First-principles data

formula & symmetry & case & method & mean atomic volume [Å³/atom] & experiment \\
\hline
orthorhombic RbNa₂Nb₃O₉ & Amm2 & - & r2SCAN+rVV10 & 12.7 & - \\
triclinic K₂Ba₄Nb₂O₉(O₂) & P1 & spin polarisation off & r²SCAN & 17.3 & - \\
trigonal CsRb₂H₂(BH₄) & P3m1 & - & r2SCAN+rVV10 & 19.8 & - \\
hexagonal HfB₂ & - & - & GGA-PBE & 9.9 & volume 9.90 Å³/atom (diffraction) \\
HfW & Pm-3m & - & GGA-PBEsol & 17.9 & - \\
monoclinic ScCCl & C2/m & - & r2SCAN+rVV10 & 16.8 & - \\
hexagonal LaIr₃B₂ & P6/mmm & - & r²SCAN & 13.9 & volume 13.82 Å³/atom (diffraction) \\
tetragonal NaTl₂VSe₄ & I4̄2m & - & r2SCAN+rVV10 & 27.3 & - \\
cubic antiperovskite Ca₃NSb & - & under biaxial strain of -2% in the (111) plane & PET-OMAD-S (machine-learned potential) & 21.4 & unstrained Ca3NSb (Pm-3m): volume 22.87 Å³/atom (diffraction) \\
orthorhombic GdAlO₃ & Imma & - & GGA-PBE & 10.6 & GdAlO3 (Pnma): volume 10.38 Å³/atom (295 K, diffraction) \\
monoclinic CuCl₄ & P2₁/c & - & r2SCAN+rVV10 & 23.7 & - \\
trigonal YScAlN₃ & P3m1 & - & GGA-PBEsol & 11.2 & - \\
TiCoBeAl & F-43m & - & r²SCAN & 11.8 & - \\
ZnO & F-43m & - & PET-MAD-S 1.6+D3(BJ) (machine-learned potential) & 11.7 & ZnO (P63mc): volume 11.80 Å³/atom (diffraction) \\
double perovskite NiMn₂ReO₆ & - & - & r2SCAN+U & 10.5 & - \\
TiV4SiSb2 & I4/mcm & - & r²SCAN & 15.9 & - \\
orthorhombic ScOCl & Pmmn & - & rev-vdW-DF2 & 18.6 & - \\
hexagonal close-packed Re & - & under biaxial strain of -3% in the (101̄0) plane & GGA-PBE & 14.4 & unstrained Re (P63/mmc): volume 14.71 Å³/atom (diffraction) \\
trigonal GaAlN₂ & P3m1 & - & GGA-PBEsol & 10.9 & - \\
cuprite (Cu₂O) & - & under biaxial strain of -1.5% in the (001) plane & SCAN & 12.7 & unstrained Cu2O (Pn-3m): volume 12.97 Å³/atom (diffraction) \\
rhombohedral LiNbN₂ & R3̄m & - & r2SCAN+rVV10 & 10.7 & - \\
cubic perovskite TlCdF₃ & - & - & r2SCAN+rVV10 & 16.8 & - \\
graphite (C) & P6₃/mmc & under biaxial strain of +1.5% in the (0001) plane & GFN1-xTB (tight binding) & 8.8 & unstrained C (P63/mmc): volume 8.82 Å³/atom (diffraction) \\
B3PN2 & Imm2 & - & PET-OMAD-S (machine-learned potential) & 7.6 & - \\